{"compound": "magnesite (MgCO3)", "measured": "shear modulus 69.9 GPa (Brillouin scattering), Young's modulus 169.7 GPa (magnesite), Poisson's ratio 0.247 (magnesite), C11 259 GPa (ultrasonic), C12 82.9 GPa (Brillouin spectroscopy), C13 61 GPa (Brillouin scattering)", "method": "r2SCAN+D3", "isotropic shear modulus [GPa]": 73.8, "isotropic Young's modulus [GPa]": 184, "isotropic Poisson's ratio": 0.245, "elastic constant C11 [GPa]": 275, "elastic constant C12 [GPa]": 77.4, "elastic constant C13 [GPa]": 62.9}
{"compound": "wolframite-type MgWO4", "method": "HSE06+D3", "isotropic shear modulus [GPa]": 73.5, "isotropic Young's modulus [GPa]": 191, "isotropic Poisson's ratio": 0.298, "elastic constant C11 [GPa]": 245, "elastic constant C12 [GPa]": 108, "elastic constant C13 [GPa]": 109}
{"compound": "Cr3Si-type Mo3Si", "measured": "Young's modulus 294.2 GPa (293 K), C11 505 GPa (single crystal, nanoindentation)", "method": "B3LYP", "isotropic shear modulus [GPa]": 126, "isotropic Young's modulus [GPa]": 324, "isotropic Poisson's ratio": 0.286, "elastic constant C11 [GPa]": 466, "elastic constant C12 [GPa]": 146, "elastic constant C13 [GPa]": 146}
{"compound": "hedenbergite (CaFeSi2O6)", "measured": "shear modulus 61.8 GPa (Brillouin scattering)", "method": "DFT (PBEsol)", "isotropic shear modulus [GPa]": 59.9, "isotropic Young's modulus [GPa]": 154, "isotropic Poisson's ratio": 0.283, "elastic constant C11 [GPa]": 216, "elastic constant C12 [GPa]": 73.6, "elastic constant C13 [GPa]": 67.4}
{"compound": "rock-salt CsH", "method": "PBE0", "isotropic shear modulus [GPa]": 7.08, "isotropic Young's modulus [GPa]": 17.1, "isotropic Poisson's ratio": 0.204, "elastic constant C11 [GPa]": 22.6, "elastic constant C12 [GPa]": 3.1, "elastic constant C13 [GPa]": 3.1}
{"compound": "half-Heusler ZrCoSb", "space_group": "F-43m", "measured": "Young's modulus 207 GPa (sound velocities)", "method": "MS2", "isotropic shear modulus [GPa]": 87.8, "isotropic Young's modulus [GPa]": 220, "isotropic Poisson's ratio": 0.251, "elastic constant C11 [GPa]": 296, "elastic constant C12 [GPa]": 72.7, "elastic constant C13 [GPa]": 72.7}
{"compound": "PrFe4P12", "space_group": "Im-3", "method": "vdW-DF-cx", "isotropic shear modulus [GPa]": 124, "isotropic Young's modulus [GPa]": 298, "isotropic Poisson's ratio": 0.204, "elastic constant C11 [GPa]": 346, "elastic constant C12 [GPa]": 78.2, "elastic constant C13 [GPa]": 78.2}
{"compound": "ScAlO3 perovskite", "measured": "shear modulus 140 GPa (perovskite, isotropic aggregate)", "method": "optB88-vdW", "isotropic shear modulus [GPa]": 122, "isotropic Young's modulus [GPa]": 309, "isotropic Poisson's ratio": 0.261, "elastic constant C11 [GPa]": 435, "elastic constant C12 [GPa]": 151, "elastic constant C13 [GPa]": 132}
{"compound": "TiBe12", "space_group": "I4/mmm", "measured": "shear modulus 127 GPa (ceramic, ultrasonic velocity), Young's modulus 294.9 GPa (polycrystal, nanoindentation), Poisson's ratio 0.099 (D2b)", "method": "PBE0", "isotropic shear modulus [GPa]": 152, "isotropic Young's modulus [GPa]": 329, "isotropic Poisson's ratio": 0.0842, "elastic constant C11 [GPa]": 379, "elastic constant C12 [GPa]": -0.8, "elastic constant C13 [GPa]": 20.7}
{"compound": "hcp Er", "measured": "shear modulus 29.6 GPa (hcp), Young's modulus 70 GPa (single crystal, Hill average of measured single-crystal constants), Poisson's ratio 0.237 (hcp), C11 86.3 GPa (hcp, single crystal, 298 K), C12 30.5 GPa (hcp, single crystal, 298 K, adiabatic), C13 22.6 GPa (295 K, measured values compiled by Hearmon)", "method": "OFR2", "isotropic shear modulus [GPa]": 31.8, "isotropic Young's modulus [GPa]": 77.8, "isotropic Poisson's ratio": 0.223, "elastic constant C11 [GPa]": 90.9, "elastic constant C12 [GPa]": 28.1, "elastic constant C13 [GPa]": 22.4}
{"compound": "zinc-blende CuI", "measured": "C11 45.1 GPa (sphalerite), C12 30.7 GPa (sphalerite)", "method": "revTPSS", "isotropic shear modulus [GPa]": 14.6, "isotropic Young's modulus [GPa]": 39.3, "isotropic Poisson's ratio": 0.348, "elastic constant C11 [GPa]": 54.4, "elastic constant C12 [GPa]": 37.6, "elastic constant C13 [GPa]": 37.6}
{"compound": "Mo2BC", "space_group": "Cmcm", "measured": "Young's modulus 460 GPa (orthorhombic)", "method": "rVV10", "isotropic shear modulus [GPa]": 179, "isotropic Young's modulus [GPa]": 449, "isotropic Poisson's ratio": 0.255, "elastic constant C11 [GPa]": 507, "elastic constant C12 [GPa]": 199, "elastic constant C13 [GPa]": 205}
{"compound": "LaB6", "space_group": "Pm-3m", "measured": "Young's modulus 478.56 GPa (293 K), Poisson's ratio 0.2, C11 474 GPa (single crystal, 200 K, ultrasonic), C12 18 GPa (single crystal, 200 K, ultrasonic)", "method": "BLYP", "isotropic shear modulus [GPa]": 125, "isotropic Young's modulus [GPa]": 300, "isotropic Poisson's ratio": 0.197, "elastic constant C11 [GPa]": 444, "elastic constant C12 [GPa]": 25.4, "elastic constant C13 [GPa]": 25.4}
{"compound": "chrysoberyl (BeAl2O4)", "measured": "shear modulus 160 GPa (chrysoberyl, single crystal, 298 K, isotropic average), Young's modulus 446 GPa, Poisson's ratio 0.3", "method": "DFT (PBEsol)", "isotropic shear modulus [GPa]": 152, "isotropic Young's modulus [GPa]": 371, "isotropic Poisson's ratio": 0.223, "elastic constant C11 [GPa]": 416, "elastic constant C12 [GPa]": 121, "elastic constant C13 [GPa]": 107}
{"compound": "corundum-type Ti2O3", "space_group": "R-3c", "measured": "shear modulus 94.51 GPa (α-Al2O3 type, 296 K, Hill average of single-crystal constants, ultrasonic pulse), Poisson's ratio 0.303 (α-Al2O3 type, 300 K, Hill average of single-crystal constants, ultrasonic pulse)", "method": "PBE0", "isotropic shear modulus [GPa]": 78.1, "isotropic Young's modulus [GPa]": 208, "isotropic Poisson's ratio": 0.330, "elastic constant C11 [GPa]": 342, "elastic constant C12 [GPa]": 144, "elastic constant C13 [GPa]": 143}
{"compound": "Ca3Fe2Si3O12", "space_group": "Ia-3d", "measured": "shear modulus 90 GPa (andradite garnet), C11 289 GPa (andradite, garnet, single crystal, 298 K, 96 mol% andradite), C12 92 GPa (andradite, garnet, single crystal, 298 K, 96 mol% andradite)", "method": "r2SCAN+D4", "isotropic shear modulus [GPa]": 88.3, "isotropic Young's modulus [GPa]": 223, "isotropic Poisson's ratio": 0.263, "elastic constant C11 [GPa]": 287, "elastic constant C12 [GPa]": 92.2, "elastic constant C13 [GPa]": 92.2}
{"compound": "rock-salt NaCl", "measured": "shear modulus 14.7 GPa, Young's modulus 40 GPa (rock salt), Poisson's ratio 0.252 (halite), C11 49.8 GPa (B1 rocksalt, 300 K, earlier experiment), C12 12.7 GPa (single crystal, 298 K, adiabatic)", "method": "DFT (PBE)", "isotropic shear modulus [GPa]": 14.3, "isotropic Young's modulus [GPa]": 35.7, "isotropic Poisson's ratio": 0.249, "elastic constant C11 [GPa]": 47.3, "elastic constant C12 [GPa]": 11.9, "elastic constant C13 [GPa]": 11.9}
{"compound": "perovskite YTiO3", "method": "r2SCAN+D3", "isotropic shear modulus [GPa]": 85.9, "isotropic Young's modulus [GPa]": 225, "isotropic Poisson's ratio": 0.311, "elastic constant C11 [GPa]": 326, "elastic constant C12 [GPa]": 155, "elastic constant C13 [GPa]": 168}
{"compound": "Ca3Cr2Si3O12", "space_group": "Ia-3d", "measured": "shear modulus 92 GPa (uvarovite, garnet, single crystal, 298 K), C11 304 GPa (uvarovite, garnet, single crystal, 298 K), C12 91 GPa (uvarovite, garnet, single crystal, 298 K)", "method": "r2SCAN+D4", "isotropic shear modulus [GPa]": 96.9, "isotropic Young's modulus [GPa]": 243, "isotropic Poisson's ratio": 0.254, "elastic constant C11 [GPa]": 316, "elastic constant C12 [GPa]": 88.6, "elastic constant C13 [GPa]": 88.6}
{"compound": "Ti2AlN", "space_group": "P63/mmc", "measured": "shear modulus 120 GPa (speed of sound), Young's modulus 285 GPa (211 MAX phase), Poisson's ratio 0.18 (MAX phase, hexagonal)", "method": "BLYP", "isotropic shear modulus [GPa]": 105, "isotropic Young's modulus [GPa]": 252, "isotropic Poisson's ratio": 0.202, "elastic constant C11 [GPa]": 277, "elastic constant C12 [GPa]": 61.1, "elastic constant C13 [GPa]": 83.7}
{"compound": "211 MAX phase V2AlC", "measured": "shear modulus 116 GPa, Young's modulus 235 GPa, Poisson's ratio 0.2 (211 MAX phase)", "method": "r2SCAN+D3", "isotropic shear modulus [GPa]": 144, "isotropic Young's modulus [GPa]": 345, "isotropic Poisson's ratio": 0.203, "elastic constant C11 [GPa]": 366, "elastic constant C12 [GPa]": 94.5, "elastic constant C13 [GPa]": 116}
{"compound": "alpha-WB", "space_group": "I41/amd", "measured": "WB (β, orthorhombic Bf CrB-type, Cmcm): Young's modulus 608 GPa", "method": "DFT (PBEsol)", "isotropic shear modulus [GPa]": 217, "isotropic Young's modulus [GPa]": 542, "isotropic Poisson's ratio": 0.251, "elastic constant C11 [GPa]": 589, "elastic constant C12 [GPa]": 249, "elastic constant C13 [GPa]": 243}
{"compound": "Nb2AlC MAX phase", "space_group": "P63/mmc", "measured": "shear modulus 117 GPa, Young's modulus 286 GPa (polycrystal, ultrasonic speeds of sound), Poisson's ratio 0.21 (polycrystal, ultrasonic speeds of sound)", "method": "BLYP", "isotropic shear modulus [GPa]": 102, "isotropic Young's modulus [GPa]": 251, "isotropic Poisson's ratio": 0.232, "elastic constant C11 [GPa]": 279, "elastic constant C12 [GPa]": 79.5, "elastic constant C13 [GPa]": 108}
{"compound": "Ti2InC MAX phase", "method": "revPBE", "isotropic shear modulus [GPa]": 93.9, "isotropic Young's modulus [GPa]": 224, "isotropic Poisson's ratio": 0.192, "elastic constant C11 [GPa]": 273, "elastic constant C12 [GPa]": 62.3, "elastic constant C13 [GPa]": 48.2}